Calculations on LaZn2Al intermetallic (Cmcm) with r²SCAN yield a modulus of rigidity (G) of 47.0 GPa, a Young's modulus of elasticity of 115 GPa, a Poisson's ratio ν of 0.22, a density of 5.97 g/cc, a hydrostatic bulk modulus of 69.0 GPa and an A^U of 0.25.
With r2SCAN+rVV10, we obtain for Y8CS3 (R-3m) a modulus of rigidity (G) of 31.9 GPa, a Young's modulus of elasticity of 81.9 GPa, a Poisson's ratio ν of 0.28, a density of 4.50 g/cc, a hydrostatic bulk modulus of 63.3 GPa and an A^U of 1.1.
With r²SCAN, we obtain for TaGeAs (P4/nmm) a modulus of rigidity (G) of 106 GPa and a Young's modulus of elasticity of 259 GPa.
With r2SCAN+rVV10, we obtain for Cs7AgPb8 intermetallic (Pa-3) a modulus of rigidity (G) of 5 GPa and a Young's modulus of elasticity of 13 GPa.
With r²SCAN, we obtain for magnesium silver antimonide (MgAg4Sb) (C2/m) a modulus of rigidity (G) of 19.3 GPa, a Young's modulus of elasticity of 53.4 GPa, a Poisson's ratio ν of 0.38, a density of 8.40 g/cc, a hydrostatic bulk modulus of 76.6 GPa and an A^U of 1.3.
With r²SCAN, we obtain for Zn(H2PO2)2·H2O (P21/c) a modulus of rigidity (G) of 12.5 GPa, a Young's modulus of elasticity of 33.5 GPa, a Poisson's ratio ν of 0.34, a density of 2.47 g/cc, a hydrostatic bulk modulus of 34.2 GPa and an A^U of 2.6.
Calculations on thortveitite-type cadmium pyrovanadate with r²SCAN yield a modulus of rigidity (G) of 30.0 GPa, a Young's modulus of elasticity of 81.4 GPa, a Poisson's ratio ν of 0.36, a density of 4.71 g/cc, a hydrostatic bulk modulus of 92.0 GPa and an A^U of 0.81.
Calculations on ZrCuZn intermetallic (P-62m) with r²SCAN yield a modulus of rigidity (G) of 59.1 GPa, a Young's modulus of elasticity of 154 GPa, a Poisson's ratio ν of 0.30, a density of 7.59 g/cc, a hydrostatic bulk modulus of 130 GPa and an A^U of 0.98.
Calculations on lanthanum copper bismuth antimonide (La3Cu3Bi2Sb2) (I2_13) with r²SCAN yield a modulus of rigidity (G) of 46 GPa and a Young's modulus of elasticity of 114 GPa.
Calculations on Y4SnC2Bi (P-6m2) with r²SCAN yield a modulus of rigidity (G) of 49.2 GPa, a Young's modulus of elasticity of 124 GPa, a Poisson's ratio ν of 0.26, a density of 6.48 g/cc, a hydrostatic bulk modulus of 84.4 GPa and an A^U of 0.01.
With r²SCAN, we obtain for Sc12Cu6Ag intermetallic (Im-3) a modulus of rigidity (G) of 29.4 GPa, a Young's modulus of elasticity of 78.2 GPa, a Poisson's ratio ν of 0.33, a density of 4.55 g/cc, a hydrostatic bulk modulus of 76.4 GPa and an A^U of 0.00.
Calculations on magnesium manganese fluoride (Mg2MnF6) (P-31m) with r2SCAN+U+rVV10 yield a modulus of rigidity (G) of 44 GPa and a Young's modulus of elasticity of 115 GPa.
With r2SCAN+rVV10, we obtain for silver mercury tin sulfide (Ag2HgSnS4) (I-42m) a modulus of rigidity (G) of 12 GPa and a Young's modulus of elasticity of 35 GPa.
Calculations on magnesium cobalt boride (MgCoB4) (Pbam) with r²SCAN yield a modulus of rigidity (G) of 164 GPa and a Young's modulus of elasticity of 391 GPa.
With r²SCAN, we obtain for La5Ir3Al2 intermetallic (I2_13) a modulus of rigidity (G) of 22.4 GPa, a Young's modulus of elasticity of 61.2 GPa, a Poisson's ratio ν of 0.36, a density of 8.74 g/cc, a hydrostatic bulk modulus of 74.3 GPa and an A^U of 0.33.
With r²SCAN, we obtain for Hf4TiC5 (I4/m) a modulus of rigidity (G) of 190 GPa, a Young's modulus of elasticity of 453 GPa, a Poisson's ratio ν of 0.19, a density of 11.3 g/cc, a hydrostatic bulk modulus of 246 GPa and an A^U of 0.01.
With r²SCAN, we obtain for YAg2InO4 (P-3m1) a modulus of rigidity (G) of 30.1 GPa, a Young's modulus of elasticity of 83.4 GPa, a Poisson's ratio ν of 0.38, a density of 6.41 g/cc, a hydrostatic bulk modulus of 116 GPa and an A^U of 5.9.
With r²SCAN, we obtain for Ti10O13N3 (Cm) a modulus of rigidity (G) of 98 GPa and a Young's modulus of elasticity of 249 GPa.
With r2SCAN+U+rVV10, we obtain for calcium copper tin oxide (CaCu3Sn4O12) (Im-3) a modulus of rigidity (G) of 98 GPa and a Young's modulus of elasticity of 253 GPa.
Calculations on Hf3Zr6O (Cmc21) with r²SCAN yield a modulus of rigidity (G) of 59.6 GPa, a Young's modulus of elasticity of 152 GPa, a Poisson's ratio ν of 0.28, a density of 8.66 g/cc, a hydrostatic bulk modulus of 114 GPa and an A^U of 0.04.
With r2SCAN+U, we obtain for Sr6MnScB6O18 (P-1) a modulus of rigidity (G) of 50 GPa and a Young's modulus of elasticity of 126 GPa.
Calculations on CaYAg2 intermetallic (P4/mmm) with r²SCAN yield a modulus of rigidity (G) of 22.0 GPa, a Young's modulus of elasticity of 57.7 GPa, a Poisson's ratio ν of 0.31, a density of 5.83 g/cc, a hydrostatic bulk modulus of 50.6 GPa and an A^U of 0.15.
With r²SCAN, we obtain for lanthanum cobalt nickel germanide (La2CoNi3Ge4) (P-4m2) a modulus of rigidity (G) of 59.7 GPa, a Young's modulus of elasticity of 153 GPa, a Poisson's ratio ν of 0.28, a density of 7.79 g/cc, a hydrostatic bulk modulus of 116 GPa and an A^U of 0.50.
Calculations on La3CTe (Pnma) with r2SCAN+rVV10 yield a modulus of rigidity (G) of 30.5 GPa, a Young's modulus of elasticity of 76.9 GPa, a Poisson's ratio ν of 0.26, a density of 6.67 g/cc, a hydrostatic bulk modulus of 53.3 GPa and an A^U of 0.39.
With r²SCAN, we obtain for Y5MgZn6 intermetallic (Immm) a modulus of rigidity (G) of 37.4 GPa, a Young's modulus of elasticity of 93.5 GPa, a Poisson's ratio ν of 0.25, a density of 5.47 g/cc, a hydrostatic bulk modulus of 62.2 GPa and an A^U of 0.33.
Calculations on dimanganese phosphide (P4/nmm) with r²SCAN yield a modulus of rigidity (G) of 82 GPa and a Young's modulus of elasticity of 201 GPa.
With r2SCAN+U, we obtain for CdFe2As2O10H2 (P2_1/c) a modulus of rigidity (G) of 45 GPa and a Young's modulus of elasticity of 114 GPa.
Calculations on K3Er4Cu5Te10 (Pmn21) with r2SCAN+rVV10 yield a modulus of rigidity (G) of 23 GPa and a Young's modulus of elasticity of 57 GPa.
Calculations on Ta4Co3Au2 intermetallic (I4/mcm) with r²SCAN yield a modulus of rigidity (G) of 62 GPa and a Young's modulus of elasticity of 169 GPa.
With r2SCAN+U+rVV10, we obtain for titanium(III) oxybromide (Pmmn) a modulus of rigidity (G) of 26.9 GPa, a Young's modulus of elasticity of 66.5 GPa, a Poisson's ratio ν of 0.24, a density of 4.22 g/cc, a hydrostatic bulk modulus of 31.0 GPa and an A^U of 4.1. Experiment gives it a density of 4.24 g/cm³ (orthorhombic, X-ray diffraction) and a bulk modulus of 33.7 GPa (orthorhombic layered oxyhalide, ambient-pressure phase, 300 K, synchrotron x-ray powder diffraction).
Calculations on Ba2Pd3In6 intermetallic (P-62m) with r²SCAN yield a modulus of rigidity (G) of 18.7 GPa, a Young's modulus of elasticity of 50.4 GPa, a Poisson's ratio ν of 0.35, a density of 7.39 g/cc, a hydrostatic bulk modulus of 55.4 GPa and an A^U of 0.15.
With r²SCAN, we obtain for Ag2Sc2HfS6 (P-31m) a modulus of rigidity (G) of 20.7 GPa, a Young's modulus of elasticity of 56.3 GPa, a Poisson's ratio ν of 0.36, a density of 4.98 g/cc, a hydrostatic bulk modulus of 65.1 GPa and an A^U of 6.1.